What is the atomic electron affinity of ytterbium (Yb)? It is zero or negative, since the atom doesn't bind an extra electron. In the gas phase, lanthanum (La) has an atomic electron affinity of 0.56 eV as a free atom. What is the atomic electron affinity of strontium (Sr)? It is 0.052 eV. The measured atomic electron affinity of iron (Fe) is 0.15 eV.